Measurements on NbB2 (P6/mmm) find a = 3.089, c = 3.3 Å (ε, AlB2 type). AlB2-type NbB₂ was studied in RPBE, where its lattice constant a equals 3.124 Å and its lattice constant c equals 3.341 Å.
Ni₇Al (Fm-3m) was studied in r2SCAN, where its lattice constant a equals 7.007 Å, its density equals 8.455 g/cm³ and its mean distance to the nearest neighbour equals 2.477 Å.
RhAl₅ (I4/mcm) was studied in r2SCAN, where its lattice constant a equals 6.391 Å and its lattice constant c equals 9.661 Å.
Ba2TiTaO6 (Fm-3m) was studied in r2SCAN, where its lattice constant a equals 8.108 Å, its density equals 7.471 g/cm³, its mean distance to the nearest neighbour equals 2.191 Å, its shortest distance from Ti to its first shell of neighbours equals 2.033 Å and its longest distance from Ti to its first shell of neighbours equals 2.033 Å.
Within r2SCAN, Hf₂ZrTi₃N₆ (C2/m) (at 9 GPa) is found to have a lattice constant a of 5.354 Å, a lattice constant b of 9.275 Å, a lattice constant c of 5.308 Å, a density of 9.043 g/cm³, a mean distance to the nearest neighbour of 2.148 Å and a shortest distance from N to its first shell of neighbours of 2.123 Å.
Within r2SCAN, Cs₃AuC₄N₄ (R3c) is found to have a lattice constant a of 10.43 Å, a lattice constant c of 19.40 Å, a density of 3.817 g/cm³, a mean distance to the nearest neighbour of 1.754 Å and a mean distance from Cs to its 10 nearest neighbours of 3.429 Å.
Cu₅Au₅Sn₂ (P2) was studied in r2SCAN, where its lattice constant a equals 5.405 Å, its lattice constant b equals 4.711 Å, its lattice constant c equals 7.489 Å, its density equals 13.45 g/cm³, its mean distance to the nearest neighbour equals 2.708 Å and its β of the conventional cell equals 94.26 °.
Measurements on La3Te4 (I-43d) find a = 9.619 Å (diffraction). Within PBE+D3, La₃Te₄ (I-43d) is found to have a lattice constant a of 9.548 Å.
Fr₂TlAlF₆ (Fm-3m) was studied in r2SCAN, where its lattice constant a equals 9.135 Å.
Within r2SCAN, Br substituting for Se in RbPt2Se3 (R-3m) (1 in 12) is found to have a lattice constant a of 7.492 Å, a lattice constant c of 20.27 Å, a mean distance from the doped site to its 3 nearest neighbours of 2.723 Å and a change in volume per atom of 0.222 %.
A (101) surface slab of TaAl₆ (about 8 Å thick ({771} on the underlying cubic axes)) was studied in PBEsol, where its lattice constant a equals 2.815 Å, its lattice constant b equals 28.79 Å, its mean distance to the nearest neighbour equals 2.742 Å and its height between the outermost atoms equals 7.825 Å.
Experiment gives CsPbBr3 (Pnma) a = 8.261 Å (powder XRD, on the paper's own axes). Within vdW-DF2, orthorhombic CsPbBr3 (Pnma) (remark: it relaxed far from the starting structure) is found to have a lattice constant a of 8.742 Å, a lattice constant b of 12.060 Å and a lattice constant c of 8.193 Å.
Within r2SCAN+rVV10, a Nb-on-Bi substitution (NbBi) (site 2 of 2) in GeBi₄Te₇ (P-3m1) (1 in 12) is found to have a lattice constant a of 4.344 Å, a lattice constant c of 24.24 Å, a mean distance from the doped site to its 6 nearest neighbours of 2.895 Å and a change in volume per atom of -1.472 %.
A F-on-N substitution (FN) (next to 4 Hf and 2 W) in HfW₃N₂ (P4mm) (1 in 8) was studied in r2SCAN, where its lattice constant a equals 3.098 Å, its lattice constant c equals 7.979 Å, its mean distance from the doped site to its 6 nearest neighbours equals 2.371 Å and its change in volume per atom equals 1.536 %.
Within r2SCAN, a Mg-on-Al substitution (MgAl) in gamma-TiAl (P4/mmm) (25% Mg) is found to have a lattice constant a of 2.857 Å, a lattice constant c of 4.083 Å, a mean distance from the doped site to its 12 nearest neighbours of 2.867 Å and a change in volume per atom of 3.785 %.
Within HSE06+D3, H (P6₃/mmc) (at 1 GPa) (remark: doubtful: two programs disagree under rVV10) is found to have a lattice constant a of 2.910 Å, a lattice constant c of 4.645 Å and a change in volume of -20.36 %.
Sc₃SbIn₂F₁₄ (Imm2) (at 5 GPa) was studied in r2SCAN, where its lattice constant a equals 6.586 Å, its lattice constant b equals 8.176 Å, its lattice constant c equals 10.64 Å, its density equals 4.361 g/cm³, its mean distance to the nearest neighbour equals 2.130 Å and its shortest distance from F to its first shell of neighbours equals 1.970 Å.
Within r2SCAN, MgZrTiO₅ (Cmc2₁) (at 8 GPa) is found to have a lattice constant a of 3.826 Å, a lattice constant b of 9.924 Å, a lattice constant c of 9.988 Å, a density of 4.263 g/cm³, a mean distance to the nearest neighbour of 1.923 Å and a shortest distance from Ti to its first shell of neighbours of 1.796 Å.
In experiments on Ba5P4 (Cmce), a = 16.521, b = 8.342, c = 8.422 Å (on the paper's own axes). Within r2SCAN, Ba₅P₄ (Cmce) is found to have a lattice constant a of 16.63 Å, a lattice constant b of 8.396 Å, a lattice constant c of 8.482 Å, a density of 4.547 g/cm³, a mean distance to the nearest neighbour of 3.021 Å and a mean distance from P to its nearest neighbour of 2.759 Å.
Within r2SCAN, ZrCo₃Al₂ (P4/mmm) is found to have a lattice constant a of 2.861 Å, a lattice constant c of 9.346 Å, a density of 6.989 g/cm³, a mean distance to the nearest neighbour of 2.505 Å and a mean distance from Zr to its 8 nearest neighbours of 2.741 Å.
Within rVV10, Ta₂Pt₂Se₅Te₃ (P3m1) is found to have a lattice constant a of 3.770 Å, a lattice constant c of 24.21 Å, a density of 8.521 g/cm³ and a mean distance to the nearest neighbour of 2.671 Å.
Within PBEsol, MnFeNi6 (P4/mmm) is found to have a lattice constant a of 3.496 Å, a lattice constant c of 14.03 Å, a density of 8.965 g/cm³, a mean distance to the nearest neighbour of 2.461 Å, a shortest distance from Ni to its first shell of neighbours of 2.449 Å and a longest distance from Ni to its first shell of neighbours of 2.503 Å.
Within HSE06, CaTiF₆ (R-3m) is found to have a lattice constant a of 7.005 Å, a lattice constant c of 6.945 Å, a density of 3.408 g/cm³ and a mean distance to the nearest neighbour of 1.947 Å.
GaBAsSb (Pmm2) (at 6 GPa) was studied in r2SCAN, where its lattice constant a equals 3.715 Å, its lattice constant b equals 3.771 Å, its lattice constant c equals 5.494 Å, its density equals 5.982 g/cm³, its mean distance to the nearest neighbour equals 2.240 Å and its shortest distance from Sb to its first shell of neighbours equals 2.265 Å.